CaFeO2Cl [C2/m], Ag substitutional on Ca, on 1 of 6 sublattice sites / DFT-r2SCAN (remark: not the ground state) / total spin magnetic moment of the cell: 29 μ_B / largest on-site spin moment: 3.919 μ_B
Cd2RhNpO8 [Cmmm] / r2SCAN shifted to the HSE06 gap / RI at 589 nm (along a): 3.52 / refractive index along the b axis at 589 nm: 2.37 / nc(589 nm): 2.97
cubic Li2Te(110)/cubic Na2Se(110) junction, lattice match 3 / r2SCAN+rVV10 with HSE06 band edges / hole barrier from Li2Te into Na2Se: 0.886 eV / electron barrier from Na2Se into Li2Te: 0.858 eV
C4H8N2O5 [Pnma] / r2SCAN+rVV10 / volume per atom: 8.4 Å^3/atom; vs expt.: volume = 9.18 Å³/atom (219 K, diffraction)
palladium(II) diphosphate [C2/c], p-type carriers / HSE06 + spin-orbit coupling (remark: The holes are so heavy that they may hop rather than move in bands, which the calculation assumes) / S (300 K, doping 1e+18 cm⁻³): 785 uV/K / S (300 K, doping 1e+19 cm⁻³): 586 uV/K / S (300 K, doping 1e+20 cm⁻³): 388 uV/K / S (300 K, doping 1e+21 cm⁻³): 188 uV/K
C36H34O2 [P-1] / r2SCAN+rVV10 / heat of formation: -0.06 eV per atom
NdP3O9·3H2O [P-6] / DFT-r2SCAN / basal-plane hole effective mass: 14 m0 / c-axis hole mass mh,c: 14 m0
GdTa3O9 [Pnma] / DFT-r2SCAN / electron effective mass along b: 0.56 m0 / conduction-band effective mass along c: 4.5 m0 / electron effective mass along the a axis: 12 m0
SrAgAsS4 [I-4], with the lattice vectors of BaAgAsS4 / HSE06+BSE / binding energy of the first direct exciton: 0.778 eV / excitation energy of the lowest-lying bright excitonic state: 2.281 eV
Sc2Ni2Sn [Cmmm] / DFT-r2SCAN / volume per atom: 17.3 Å^3/atom; vs expt.: Sc2Ni2Sn (P4/mbm): volume = 17.00 Å³/atom (diffraction)
CsCl-type caesium fluoride [Pm-3m] / DFT-r2SCAN / energy above the convex hull: 72 meV per atom / cohesive energy: 3.56 eV per atom / ρ: 5.25 g/cc; vs expt.: CsF (Fm-3m): cohesive energy = 171.5 kcal/mol, density = 4.65 g/cm³
tungsten dinitride [Fd-3m], N self-interstitial, μi fixed by the host's decomposition phases / r2SCAN with HSE06 band edges (remark: further charges may be stable) / E_form at the VBM (q = +1): 0.95 eV / E_form at the VBM (q = 0): 1.71 eV
(20-25) Ca2MgPd3 surface [R-3m] / DFT-r2SCAN / specific surface energy: 0.99 J/m^2
Co2AlGe [Fm-3m] / DFT-r2SCAN / shear modulus of elasticity: 95.9 GPa / Young's modulus: 247 GPa / negative ratio of transverse to axial strain: 0.29 / ρ: 7.85 g/cc / bulk modulus B: 197 GPa / universal elastic anisotropy (AU): 0.25
MgZn2S3 [I-4m2], +1.5% shear strain between [001] and [110] / PBEsol on HSE06 bands + spin-orbit coupling / electron mobility (directional average, 300 K): 338.9 cm²/Vs / direction-averaged hole drift mobility at 300 K: 30.50 cm²/Vs
Ag4Pt2InAl [P-6m2] / SG4 (remark: doubtful) / electronic density of states near the Fermi level (within about 0.2 eV): 0.447 states/eV per atom
Mn3Fe2Ti(PO4)6 [P1] / r2SCAN+U / theoretical Eg: 0.55 eV
monoclinic lutetium sesquioxide [C2/m] / DFT-HSE06 / theoretical direct band gap: 5.693 eV; vs expt.: Lu2O3 (Ia-3): band gap = 5.5 eV
ZrNbAl4 [F-43m], +0.5% biaxial strain in the (001) plane / PBEsol+DMFT / largest long-lived d-shell local moment in the paramagnetic state: 0.077 μ_B / largest equal-time local magnetic moment of any d shell: 1.748 μ_B / effective mass enhancement: 1.044
InSnIBr4 [C2/m] / r2SCAN+rVV10 / electric field gradient Vzz at In: -5.06 ×10²¹ V/m² / ηQ(In): 0.81 / unsigned quadrupole coupling constant (QCC) of In: 94.5 MHz / maximum indium nuclear quadrupole resonance (NQR) frequency: 14.9 MHz / electric field gradient Vzz at Sn: -9.66 ×10²¹ V/m² / ηQ(Sn): 0.90
Mn2FeRh3 [P4/mmm] / DFT-r2SCAN / electric field gradient Vzz at Mn: -0.34 ×10²¹ V/m² / ηQ(Mn): 0.00 / unsigned quadrupole coupling constant (QCC) of Mn: 2.72 MHz / maximum manganese nuclear quadrupole resonance (NQR) frequency: 0.815 MHz / electric field gradient Vzz at Fe: 0.44 ×10²¹ V/m² / ηQ(Fe): 0.00
Zr4Ru5Al [P4/mmm] / DFT-r2SCAN / C11: 362 GPa / C12: 107 GPa / C13: 109 GPa / C33: 383 GPa / C44: 69.8 GPa / C66: 80.9 GPa
FeNi2Pt [P4/mmm] / DFT-r2SCAN / slope of ln(magnetic moment) vs. ln(volume): 0.41 / bulk modulus B: 220 GPa
La3RuAu [Pnma] / DFT-r2SCAN / Drude plasma frequency: 2.03 eV / Fermi velocity vF (rms): 2.61 ×10⁵ m/s / bulk resistivity × electron mean free path: 33.8 ×10⁻¹⁶ Ω m² / minimum plasma energy ħω_p: 1.83 eV / max. plasma freq.: 2.36 eV / ρλ product along the best axis: 26.6 ×10⁻¹⁶ Ω m²
Hf4GaGe7 [I-4m2] / DFT-r2SCAN / intensity reflection coefficient at 450 nm: 55 % / intensity reflection coefficient at 550 nm: 57 % / intensity reflection coefficient at 633 nm: 58 % / intensity reflection coefficient at 650 nm: 58 %
Ca3Rh4Al12 [P63/mmc] / DFT-r2SCAN / optical dielectric constant (real part, 633 nm): 7.8 / absorptive part ε2 of the complex permittivity for 633 nm light: 14
Sr3Ge2O7 [I4/mmm] / DFT-r2SCAN / dNN(Ge–O): 1.89 Å / dNN(Sr–O): 2.50 Å
Rb2CeSm2Se6 [C2/m] / r2SCAN+rVV10 shifted to the HSE06 gap / refractive index at 589 nm normal to the ab plane: 2.28 / RI at 589 nm (along a): 2.74 / refractive index along the b axis at 589 nm: 2.75
Co2Ni3Rh2 [C2/m] / r2SCAN + spin-orbit coupling / magnetic anisotropy constant K: 0.25 MJ/m³ / magnetocrystalline anisotropy (MCA): 0.025 meV per magnetic atom / anisotropy field: 0.55 T / κ (magnetic hardness): 0.49 / theoretical (BH)_max: 256 kJ/m³ / spin contribution to the magnetization: 1.13 T
In2SnTe2 [C2/m] / r2SCAN+rVV10 / volume per atom: 32.9 Å^3/atom
Y2Pd2Si3 [Cmcm] / DFT-r2SCAN / absorption cross section per unit volume of a small sphere in water from 400 to 700 nm: 14 μm²/μm³ / absorption cross section per unit volume of a small sphere in water from 700 to 1350 nm: 5.4 μm²/μm³
MnRh3Zn2 [Cmmm] / DFT-r2SCAN / C11: 330 GPa / C12: 87.3 GPa / C13: 152 GPa / C22: 326 GPa / C23: 150 GPa / C33: 266 GPa